First-principles data

When Li2CuSiS4 (Pmn21) is calculated with r2SCAN, the me*[100] is 5.1 mₑ, the electron m* (∥ c) is 12 mₑ and the effective mass of electrons along the crystallographic b axis is 24 mₑ.
We ran r2SCAN+rVV10 on glassy Zr₀.₄₈Ti₀.₂₁Ga₀.₁₆Al₀.₁₅O₁.₈₄₅ (remark: a learned potential made the glass) and found that its high-frequency relative permittivity (ε∞) is 4.41 and its static relative permittivity is 18.9.
We ran r2SCAN+rVV10 on triclinic C₄H₇ONICl (P-1) and found that its electric field gradient Vzz at Cl is 28.7 ×10²¹ V/m², its η of the EFG at Cl is 0.01, its Cl NQCC (absolute value) is 56.7 MHz and its maximum chlorine nuclear quadrupole resonance (NQR) frequency is 28.3 MHz.
When hexagonal Ti₄GeN₃ (P6₃/mmc) is calculated with r2SCAN, the average frequency weighted by the Ti partial VDOS is 266 1/cm, the average frequency weighted by the Ge partial VDOS is 154 1/cm and the average frequency weighted by the N partial VDOS is 534 1/cm.
When orthorhombic OsScPb₂O₆ (Ima2) is calculated with r2SCAN, the shear elastic modulus is 59 GPa and the tensile modulus is 148 GPa.
When tetragonal MgNa₂GeSe₄ (I-4) (pressurized to 1 GPa) is calculated with PET-OMAD-S (machine-learned potential) (remark: doubtful: it relaxed to a cell whose proportions differ from the given one's by over 8%), the lowest q = 0 optical phonon frequency ν_opt (minus sign if imaginary) is 30.83 1/cm.
We ran r2SCAN+rVV10 shifted to the HSE06 gap on triclinic C₂₄H₁₂B₂N₄O₄ (P-1) and found that its computed optical absorption onset relative to Eg is 0.05 eV, its threshold energy for direct absorption of 10 per micrometer is 2.00 eV and its η_max of an ideal 0.5 μm thick solar cell (direct transitions only) is 24.5 %.
When rhombohedral MoAg₃O₃F₃ (R3) is calculated with HSE06, the computed minimum vertical gap between the valence and conduction bands is 3.64 eV and the computed band gap with SOC is 3.24 eV.
We ran r2SCAN with HSE06 band edges on interstitial H in cristobalite-type BPO4 (I-4) and found that its zero-phonon line for hole capture in charge state -1 is 4.90 eV, its lattice reorganization energy λ (h⁺ capture, initial q = -1) is 2.34 eV, its ⟨ħω⟩ (h⁺ capture, initial q = -1) is 90 meV, its lower limit on the Huang–Rhys factor for hole capture by a center of charge -1 is 26.1, its classical hole capture barrier (q = -1) is 0.70 eV and its photoluminescence peak energy for radiative recombination of a valence-band hole with the defect in charge state -1 is 2.56 eV.
We ran r2SCAN+U and HSE06 on orthorhombic CoRb₂O₃ (Cmce) and found that its electronic contribution to the dielectric constant is 3.51, its ionic contribution to the dielectric constant is 4.45, its optical index n is 1.87, its Δn is 0.182, its sub-bandgap reflectance is 0.092 and its αel is 12.4 Å³ per formula unit.
When interstitial H in tetragonal ZnBa₂N₂ (I4/mmm) is calculated with DD-RSH-CAM, the charge-state transition level (0/+1) referenced to the VBM is 1.65 eV and the charge-state transition level (0/+1) under the CBM is 0.01 eV.
We ran HSE06+SOC on rhombohedral BiSrO₃ (R-3c) and found that its Seebeck coefficient S (undoped, DOS scattering, 300 K) is 3 uV/K, its Seebeck coefficient S (undoped, DOS scattering, 600 K) is 3 uV/K and its Seebeck coefficient S (undoped, DOS scattering, 900 K) is 3 uV/K.
When CaAu4Al3 (P4/mmm) is calculated with r2SCAN, the perceptual lightness L* is 90, the redness (a*) is -2, the CIELAB b* is 5 and the C* (CIELAB color) is 5.
When Hf2ZnN (P63/mmc) (at 3 GPa) is calculated with SCAN+rVV10, the average DOS within approximately ±0.2 eV of the Fermi level is 0.373 states/eV per atom.
We ran r2SCAN+SOC on AgHg2GaS4 (I-42m) (+2% biaxial strain in the (001) plane) and found that its volume per atom is 23.8 Å^3/atom.
We ran r2SCAN+rVV10 on cubic Ni₃Ce (Pm-3m) and found that its volume per atom is 14.0 Å^3/atom. As measured, Ni3Ce (P63/mmc) has a volume of 14.67 Å³/atom (diffraction).
We ran PET-OMat-S (machine-learned potential) on rhombohedral SnIn₂Au₄Ca (R-3m) and found that its GH is 7.55 GPa, its modulus of elasticity (Hill average) is 21.73 GPa, its second-order elastic constant C11 is 70.14 GPa, its second-order elastic constant C12 is 53.32 GPa, its second-order elastic constant C13 is 54.04 GPa and its second-order elastic constant C33 is 71.11 GPa.
We ran PBEsol on orthorhombic Pb₃Mg₂Se₃S₂ (Imm2) (under uniaxial strain of +0.75% in the [100] direction) and found that its volume per atom is 24.4 Å^3/atom.
We ran r2SCAN+SOC on orthorhombic YAsS (Pnma) (remark: The undoped crystal's own electrons and holes change the coefficient by 10 μV/K or more up to 10¹⁹ per cm³ at 300 K, up to 10¹⁹ at 600 K and up to 10²⁰ at 900 K, and the second set's often at heavier doping and lower temperature too. Those values, of which some even have their sign reversed, hang on the gap, and on giving electrons and holes the same relaxation time. r2SCAN usually makes a gap too narrow) and found that its Seebeck coefficient S (undoped, DOS scattering, 300 K) is 141 uV/K, its Seebeck coefficient S (undoped, DOS scattering, 600 K) is 92 uV/K and its Seebeck coefficient S (undoped, DOS scattering, 900 K) is 58 uV/K.
We ran r2SCAN on YMg4Cu2 (Cmmm) and found that its 4d orbital population per Y atom (occupied states) is 2.3, its DOS-weighted average of E − EF over occupied Y 4d states is -1.78 eV, its 3d orbital population per Cu atom (occupied states) is 9.8 and its DOS-weighted average of E − EF over occupied Cu 3d states is -3.13 eV.
When orthorhombic In₃Y₅ (Cmmm) is calculated with r2SCAN, the average volume of yttrium atoms by Bader partitioning is 20.7 Å^3 and the average volume of indium atoms by Bader partitioning is 41.0 Å^3.
When rhombohedral HoTlS₂ (R-3m) is calculated with r2SCAN+rVV10, the density of states effective mass for electrons is 2.3 mₑ, the effective density of states at the conduction band edge at 300 K is 8.6e+19 cm^-3, the gap to the next-higher conduction band is 0.18 eV, the effective mass (holes) is 0.36 mₑ, the m*_DOS,h is 0.41 mₑ and the effective density of states at the valence band edge at 300 K is 6.5e+18 cm^-3.
We ran PET-OMAD-S (machine-learned potential) on tetragonal ZnPd₃ (I4/mmm) and found that its volume per atom is 14.2 Å^3/atom.
We ran r2SCAN on CrIr3 (Pmmn) and found that its D(EF) with spin-orbit interaction is 0.88 per eV per atom and its SOC-corrected cohesive energy is 5.85 eV/atom.
When monoclinic Zn₃Cu₇Y₂ (P2/m) is calculated with r2SCAN, the reflectivity for light of wavelength 450 nm is 45 %, the reflectivity for light of wavelength 550 nm is 69 %, the reflectivity for light of wavelength 633 nm is 78 % and the reflectivity for light of wavelength 650 nm is 79 %.
We ran r2SCAN+U shifted to the HSE06 gap on BaSrCoF6 (P-31c) and found that its ordinary refractive index at 589 nm is 1.47 and its index of refraction for c-polarized light (589 nm) is 1.45.
When MgPd8Te2 (C2/m) is calculated with r2SCAN, the ε′(633 nm) is -4.1 and the ε2 at 633 nm is 21.
We ran r2SCAN+rVV10 on C26H28CoN2O10 (P-1) and found that its average volume of nitrogen atoms by Bader partitioning is 12.3 Å^3, its average volume of hydrogen atoms by Bader partitioning is 4.8 Å^3, its average volume of cobalt atoms by Bader partitioning is 9.2 Å^3, its average volume of carbon atoms by Bader partitioning is 9.3 Å^3 and its average volume of oxygen atoms by Bader partitioning is 16.1 Å^3.
When cotunnite-type barium dihydride is calculated with r2SCAN, the computed energy band gap is 3.30 eV.
We ran r2SCAN on HfSi3 (Cmcm) and found that its calculated density is 6.37 g cm⁻³, its decomposition energy (negative if stable) is 195 meV/atom, its E_coh is 5.33 eV/atom and its electronic density of states at the Fermi level N(EF) is 0.32 per eV per atom.
When monoclinic AuNiBa₅ (C2/c) is calculated with r2SCAN, the computed energy band gap is 0.00 eV.
We ran r2SCAN on cubic InPtNiMn (F-43m) (remark: elastically unstable) and found that its calculated density is 11.6 g cm⁻³.